Measured properties

Experiment gives CsYZnTe3 (Cmcm, 24 atoms per cell, 153 K, diffraction) a cell volume V of 851.1 Å³. Experiments find that Zn3P2 (D5_9 type, P42/nmc, Z = 8) has a cell volume V of 756.3 Å³. Experiments find that RuS2 (pyrite, Pa-3, Z = 4) has a cell volume V of 174.7 Å³. Experiment gives C6H11N2 (P-1, 38 atoms per cell, diffraction) a cell volume V of 314 Å³. Experiments find that MgS (Fm-3m, Z = 4, powder, X-ray diffraction) has a cell volume V of 140.9 Å³. Experiment gives CuH6C3N2Cl4O (P21/c, Z = 4, diffraction) a cell volume V of 910.9 Å³. Experiments find that AlH5C6P2O6 (P21/c, 80 atoms per cell, 295 K, diffraction) has a cell volume V of 843.2 Å³. Experiments find that C4H4NO2S (P21/c, 48 atoms per cell, 293 K, diffraction) has a cell volume V of 529.2 Å³.